crystal & space group & case & functional & remark & result & lab value \\
\hline
Nb4MnSi & P4/mcc, No. 124 & - & DFT-r2SCAN & - & slope of ln(magnetic moment) vs. ln(volume) 2.30; bulk modulus −V(∂P/∂V) 179 GPa & - \\
AlS & P63/mmc, No. 194 & in the GaS lattice & r2SCAN+D3(BJ) & - & lowest optical phonon frequency at Γ (imaginary shown as negative) 29.51 cm-1 & - \\
URu2Si2 & I4/mmm, No. 139 & - & r2SCAN+D3 & - & cell length a 4.146 Å; c 9.499 Å & a = 4.12, c = 9.5 Å (tetragonal) \\
Mg4PtGa3 & Pmm2, No. 25 & - & DFT-r2SCAN & - & avg. Bader charge (Mg) 1.55 e; avg. Bader charge (Pt) -2.36 e; avg. Bader charge (Ga) -1.28 e & - \\
Al2BiP & I-42d, No. 122 & - & DFT-r2SCAN & - & calculated direct band gap 1.20 eV; calculated Eg^SOC 0.94 eV & - \\
BaCu2SnSeS3 & P1, No. 1 & - & r2SCAN+rVV10 & - & specific heat capacity at constant volume cV (T = 298 K) 0.333 kJ/(kg K) & - \\
antiperovskite Ca3SnO & Pm-3m, No. 221 & - & r2SCAN+rVV10 & - & G 53.3 GPa; Young's modulus (Y) 124 GPa & - \\
CoSnGe & F-43m, No. 216 & - & DFT-r2SCAN & metallic, and in good metals electrons carry most of the heat & κel at 300 K from the Wiedemann–Franz relation 36 W/m·K; Pugh's ratio B/G 3.39; longitudinal wave velocity 4.54 km/s; transverse wave speed cT 2.09 km/s; mean sound velocity vm 2.35 km/s; TD 272 K; lower limit of lattice thermal conductivity 0.73 W/m·K & - \\
C15 LaPt2 & - & - & MACE-MPA-0 (machine-learned potential) & - & volume 20 Å³ per atom & volume 19.58 Å³/atom (diffraction) \\
Hf7SiO16 & P1, No. 1 & - & DFT-HSE06 & - & calculated band-gap energy 6.1 eV & - \\
MnGa2S4 & P-42m, No. 111 & - & DFT-r2SCAN & - & Vzz(Mn) -2.89 ×10²¹ V/m²; Mn quadrupolar asymmetry parameter ηQ 0.00; Mn quadrupolar coupling constant CQ (absolute value) 23.0 MHz; highest nuclear quadrupole resonance frequency of manganese 6.91 MHz; Vzz(Ga) -0.52 ×10²¹ V/m²; Ga quadrupolar asymmetry parameter ηQ 0.86 & - \\
(NH3OH)2TiF6·2H2O & P21/c & - & r2SCAN+U+rVV10 & - & volume 8 Å³ per atom & volume 8.71 Å³/atom (diffraction) \\
BaSr2Al2As4 & C2/m & - & r2SCAN+rVV10 & - & second-order elastic constant C46 0.8 GPa & - \\
ZnMoF5(001) surface & C2/c, No. 15 & terminated by a half-occupied layer of ZnF over F & r2SCAN+U & - & γ_surf 1.0 J m-2 & - \\
LaCuO3 & Pm-3m & - & DFT-r2SCAN & - & formation energy -2.3 eV atom⁻¹ & - \\
Sr3La4O9 & Cc & - & DFT-r2SCAN & - & refractive index with the optical electric field at polar angle 33° from the z-axis and azimuthal angle 180° from the x-axis 2.041; refractive index for polarisation parallel to the b-axis 2.052; refractive index with the optical electric field at polar angle 57° from the z-axis and azimuthal angle 0° from the x-axis 2.055 & - \\
HgIn2Se4 & I-4, No. 82 & holes & r2SCAN + SOC & The undoped crystal's own electrons and holes change the coefficient by 10 μV/K or more up to 10¹⁸ per cm³ at 900 K, and the second set's often at heavier doping and lower temperature too. Those values hang on the gap, and on giving electrons and holes the same relaxation time. r2SCAN usually makes a gap too narrow. HSE06 gives these bands a gap of 1.33 eV & Seebeck coefficient (1e+18 cm⁻³ doping, 600 K) 611 μV/K; Seebeck coefficient (1e+19 cm⁻³ doping, 600 K) 416 μV/K; Seebeck coefficient (1e+20 cm⁻³ doping, 600 K) 240 μV/K; Seebeck coefficient (1e+21 cm⁻³ doping, 600 K) 105 μV/K & - \\
crystalline Ti on amorphous ZrO2 with 7 O/nm² between them & - & - & DFT-r2SCAN & a learned potential made the glass; this method failed its lab check & effective work function of the metal on the dielectric 3.650 eV & - \\
V5NiIr4 & P4/mmm, No. 123 & - & DFT-r2SCAN & - & calculated density 13.4 g/cc & - \\
In4GaAl3As8 & I-4m2, No. 119 & - & DFT-PBEsol & - & C13 48.67 GPa; C33 90.85 GPa; C44 42.32 GPa; ν (Hill average) 0.281; Vickers hardness (empirical model) 4.902 GPa; speed of sound (longitudinal, polycrystalline) 4.635 km/s & - \\
Mg6SnO8 & Fm-3m & self-trapped electron & DFT-r2SCAN & The perfect crystal gains by a distortion that a defect or a carrier set off in another calculation, so it is probably unstable at 0 K, and these numbers are for the undistorted form; no self-trapped carrier was found & energy gain of the trapped state over the delocalized state 0.00 eV & - \\
FePd2Pt & P4/mmm, No. 123 & - & DFT-r2SCAN & - & n(Fe 3d) per atom summed over filled states 6.3; normalized first moment of the occupied Fe 3d projected density of states about EF -4.14 eV; n(Pd 4d) per atom summed over filled states 9.3; normalized first moment of the occupied Pd 4d projected density of states about EF -3.15 eV; n(Pt 5d) per atom summed over filled states 9.1; normalized first moment of the occupied Pt 5d projected density of states about EF -3.32 eV & - \\
Li3OI & Pm-3m & - & PET-MAD-S 1.6 (machine-learned potential) & - & lowest optical phonon frequency at Γ (imaginary shown as negative) 164.9 cm-1 & - \\
TlAgI2 & I4/mcm, No. 140 & - & r2SCAN+rVV10 and r2SCAN & - & band center of the strongest IR absorption 60 cm-1; IR intensity of the most intense mode 137 km/mol; summed IR intensity ΣI_IR 255 km/mol; frequency of the highest polar LO mode 122 cm-1 & - \\
ScNiLiAl & F-43m, No. 216 & - & DFT-HSE06 & - & electronic density of states near the Fermi level (within about 0.2 eV) 0.636 states/eV per atom; average vF 3.836 10⁵ m/s; Hill shear modulus 50.88 GPa; Hill-averaged Young's modulus 129.1 GPa; C11 150.7 GPa; C12 63.78 GPa & - \\
Sr2AgIrO6 & P-1, No. 2 & - & DFT-r2SCAN & has imaginary modes; may be too low, without LO-TO splitting & highest lattice vibrational frequency 690 cm-1 & - \\
Ca3Pd4Ge4 & Immm, No. 71 & - & DFT-r2SCAN & - & vibrational free energy F_vib at T = 50 K 25 meV/atom; vibrational free energy F_vib at T = 100 K 21 meV/atom; vibrational free energy F_vib at T = 200 K -2 meV/atom; vibrational free energy F_vib at T = 298 K -36 meV/atom; vibrational free energy F_vib at T = 600 K -183 meV/atom; vibrational free energy F_vib at T = 1000 K -438 meV/atom & - \\
NaFeBr4 & P-42c & - & DFT-HSE06 & - & calculated band-gap energy 3.2 eV & - \\
YNi3AuB & P-31m & Ga substituting for B, 1 in 6 & PET-MAD-S 1.6 (machine-learned potential) & - & energy of substitution 1.6 eV & - \\
Sc6As2Se3S & C2/m, No. 12 & - & DFT-r2SCAN & - & second-order elastic constant C46 -10.1 GPa & - \\
amorphous Si50Zn26Al24 oxide & - & - & r2SCAN+rVV10 & a learned potential made the glass & mass density (ρ) 3.128 g/cc; Young's modulus (Y) 79.595 GPa; mean number of nearest neighbours around a cation 4.075; mean nearest-neighbour bond distance 1.757 Å; formation energy -2.733 eV atom⁻¹ & - \\
La2Ru5Ga9 & I4/mmm, No. 139 & - & DFT-r2SCAN & - & avg. Bader charge (La) 1.37 e; avg. Bader charge (Ru) -0.68 e; avg. Bader charge (Ga) 0.08 e & - \\